Simulation summary

When Zr$_8$Re (R-3) is calculated with DFT (r2SCAN), the volume is 22.2 Å³/atom.
We ran AM05 on Ta$_8$AlGaGe$_2$ (P422) and found that its volume is 16.5 Å³/atom.
We ran r²SCAN+rVV10 on PtSCl$_2$ (P-1) ((100) biaxial strain, ε = +2.4%) and found that its volume is 23.1 Å³/atom.
We ran DFT (r2SCAN) on CoPd2Se4 (C2/m) and found that its volume is 18.3 Å³/atom.
When Sc2RhZn (Pmma) is calculated with DFT (r2SCAN), the volume is 17.5 Å³/atom.
When Rb$_2$NaVF$_6$ (R-3m) is calculated with r²SCAN+U, the volume is 15.1 Å³/atom. In experiments on Rb2NaVF6 (Fm-3m), the volume is 15.18 Å³/atom (diffraction).
We ran r²SCAN+D3(BJ)-ATM on Ta$_2$W (P4/mmm) and found that its volume is 17.1 Å³/atom.
We ran DFT (r2SCAN) on KCr$_3$S$_3$ (P6$_3$/m) and found that its volume is 20.8 Å³/atom.
When Li$_2$C$_2$O$_4$·10H$_2$O (P-1) is calculated with r²SCAN+rVV10, the volume is 8.0 Å³/atom.
When Zr$_3$GeO$_8$ (I-42m) (uniaxial strain ∥ [001]: -1.6%) is calculated with PET-OMAD-S (machine-learned potential), the volume is 10.7 Å³/atom. As measured, unstrained Zr3GeO8 (I-42m) has a volume of 10.91 Å³/atom (diffraction).
When HfAu (P4/mmm) is calculated with DFT (r2SCAN), the volume is 19.4 Å³/atom.
When KFeTi$_2$O$_6$ (C2/c) is calculated with r²SCAN+U, the volume is 15.4 Å³/atom.
We ran BEEF-vdW on Ti$_2$Pd$_2$Ni$_2$InAl (P-4m2) and found that its volume is 15.1 Å³/atom.
When Li$_2$EuSiTe$_4$ (I-42m) is calculated with DFT (r2SCAN), the volume is 29.6 Å³/atom.
When MgTiCuZn (F-43m) is calculated with DFT (r2SCAN), the volume is 15.1 Å³/atom.
When Y$_6$As$_2$PSb$_3$ (C2/m) is calculated with DFT (PBEsol), the volume is 25.7 Å³/atom.
We ran DFT (r2SCAN) on LaNbRuGe$_2$ (I-4m2) and found that its volume is 19.8 Å³/atom.
When La$_4$PSbAs$_2$ (Cmmm) is calculated with DFT (PBEsol), the volume is 29.2 Å³/atom.
We ran DFT (r2SCAN) on ScAuTe$_2$ (R-3m) and found that its volume is 26.4 Å³/atom.
When HfNbN (P4/nmm) is calculated with DFT (r2SCAN), the volume is 14.1 Å³/atom.
We ran r²SCAN+rVV10 on Y8NTe3S3 (R-3m) and found that its volume is 25.1 Å³/atom.
We ran DFT (r2SCAN) on La$_2$Pt$_3$Au$_4$ (Fmmm) and found that its volume is 20.1 Å³/atom.
When Mg$_2$TiO$_2$N (I4/mmm) is calculated with r²SCAN+rVV10, the volume is 9.4 Å³/atom.
We ran DFT (r2SCAN) on HfNiSi3 (Cmmm) and found that its volume is 14.7 Å³/atom.
When ZrTiIr$_4$Cu$_2$ (P4/mmm) (under 4 GPa) is calculated with DFT (r2SCAN), the volume is 14.2 Å³/atom.
We ran DFT (r2SCAN) on sodium monosilicide (C2/c) and found that its volume is 23.4 Å³/atom. As measured, it has a volume of 24.23 Å³/atom (293 K, diffraction).
We ran DFT (r2SCAN) on Ga$_3$AsN$_2$ (Cmc2$_1$) and found that its volume is 14.4 Å³/atom.
When manganese gallium sulfide (I-4) is calculated with DFT (r2SCAN), the volume is 21.9 Å³/atom. Experimentally, MnGa2S4 (C2/c) has a volume of 20.77 Å³/atom (diffraction).
When YRuSi2 (Cmcm) is calculated with DFT (r2SCAN), the volume is 17.6 Å³/atom.
When La$_3$GeSi (Pmmn) is calculated with DFT (r2SCAN), the volume is 28.5 Å³/atom.
We ran HSE06+D3 on AsNO2F6 (C2/m) (at 1 GPa) and found that its volume is 12.4 Å³/atom.
When La$_2$RuB$_{10}$ (Pbam) is calculated with DFT (r2SCAN), the volume is 10.9 Å³/atom.